Computed values

hydrodresserite (BaAl2(CO3)2(OH)4·3H2O) / r2SCAN+rVV10 / dE_g/dP: 142 meV/GPa / computed dE_g/d ln V: -6.27 eV / computed change in the smallest direct energy gap per unit volumetric strain: -6.27 eV / K: 44.2 GPa
NiMgYbH4 (P2_13) / DFT (r2SCAN) / dE_g/dP: -15.8 meV/GPa / computed dE_g/d ln V: 0.83 eV / computed change in the smallest direct energy gap per unit volumetric strain: 0.74 eV / K: 52.9 GPa
PtZnF5 (C2/c) / DFT (r2SCAN) / dE_g/dP: -27.1 meV/GPa / computed dE_g/d ln V: 0.51 eV / computed change in the smallest direct energy gap per unit volumetric strain: 0.55 eV / d ln μ/d ln V of the magnetic moment μ: 0.37 / K: 19.0 GPa
CoF2 (Pbcn) / r2SCAN+U / dE_g/dP: -16.5 meV/GPa / computed dE_g/d ln V: 1.72 eV / computed change in the smallest direct energy gap per unit volumetric strain: 1.38 eV / d ln μ/d ln V of the magnetic moment μ: 0.04 / K: 104 GPa [experiment: CoF2 (P42/mnm): bulk modulus = 108.7 GPa]